composition & method & conventional cell volume \\
\hline
Mn3Al2Si3O12 (garnet, Ia-3d, 160 atoms per cell, 298 K, X-ray diffraction) & experiment & 1569 Å³, or 9.81 Å³ per atom \\
AlB2 (P6/mmm, Z = 1) & experiment & 25.47 Å³, or 8.49 Å³ per atom \\
LuBi2ClO4 (P4/mmm, Z = 1, powder X-ray diffraction) & experiment & 129.4 Å³, or 16.18 Å³ per atom \\
KH2PO4 (tetragonal, I-42d, Z = 4) & experiment & 383.1 Å³, or 11.97 Å³ per atom \\
BaSnF4 (P4/nmm, Z = 2, synchrotron powder XRD) & experiment & 213.3 Å³, or 17.77 Å³ per atom \\
LaB6 (cubic, Pm-3m, 7 atoms per cell) & experiment & 71.81 Å³, or 10.26 Å³ per atom \\
MgO (Fm-3m, Z = 4, bulk) & experiment & 74.78 Å³, or 9.35 Å³ per atom \\
SrNiF6 (R-3m, hexagonal axes, Z = 3, diffraction) & experiment & 288.5 Å³, or 12.02 Å³ per atom \\